First-principles data

With PBEsol, we obtain for NiAs-type SnCu [P63/mmc] a volume of 18.5 Å³ per atom. When it is measured, the volume is 19.33 Å³/atom (diffraction).
Calculations on ordered Ge₀.₅Si₀.₅C [R3m, rhombohedral] (+3% (0001) biaxial strain) with GFN1-xTB (tight binding) yield an energy relative to the unstrained cell of 26.16 meV/atom and a mean in-plane stress, positive in tension of 10.85 GPa.
With PBEsol, we obtain for Al4 La1 [I4/mmm, tetragonal] (in the SrAl₄ lattice) a resistivity at 300 K of 25.8 μΩ cm.
Calculations on hexagonal Pd₂As with r²SCAN yield a mean ε2 of the transitions between bands from 800 to 2500 nm of 32.9, a mean absorption of a small sphere in water from 700 to 1350 nm of 5.6 μm² per μm³ and a mean absorption of a small sphere in water from 400 to 700 nm of 17.8 μm² per μm³.
With HSE06, we obtain for Cl6 Cs2 In1 Li1 [Fm3̄m, cubic] a calculated band gap of 4.33 eV.
Calculations on InGaPBi [P3m1] with LDA yield an energy of formation of 0.04 eV per atom.
With PBEsol, we obtain for C2 Hf1 Ta1 [R3̄m, rhombohedral] a density of 13.82 g/cm³, a mean distance to the nearest neighbour of 2.245 Å, a lattice constant a of 3.190 Å, a lattice constant c of 15.69 Å and a mean distance from the Hf site to its 6 nearest neighbours of 2.286 Å. When Ta0.5Hf0.5C (alloy, rock salt, Fm-3m) is measured, the density is 13.6 g/cm³ (X-ray diffraction).
With PET-OMat-S (machine-learned potential), we obtain for Ag1 Cu1 Ir1 Ru1 [P4mm, tetragonal] a lowest optical phonon at the zone centre (negative if imaginary) of 85.74 cm⁻¹.
Calculations on Ag1 Hg1 I6 In1 [C2, monoclinic] with PBE yield a volume of 86.8 Å³ per atom.
With r²SCAN, we obtain for Ce1 Fe8 Ni4 [I4/mmm, tetragonal] a density of 8.10 g/cm³, a cohesive energy of 4.69 eV/atom and a states at Fermi level of 0.604 per eV per atom.
With PBE, we obtain for L10 AuCu a density of states within about 0.2 eV of the Fermi level of 0.311 states/eV per atom, a mean Fermi velocity of 11.12 10⁵ m/s, a Drude plasma energy (mean over directions) of 8.337 eV, a Drude plasma energy (in the basal plane) of 8.416 eV, a Drude plasma energy (along c) of 8.177 eV and a resistivity times mean free path, ρλ (mean over directions) of 8.162 10⁻¹⁶ Ω m².
With r²SCAN, we obtain for B1 C7 K1 [R3̄m, rhombohedral] a density of 1.87 g/cm³ and a cohesive energy of 6.82 eV/atom.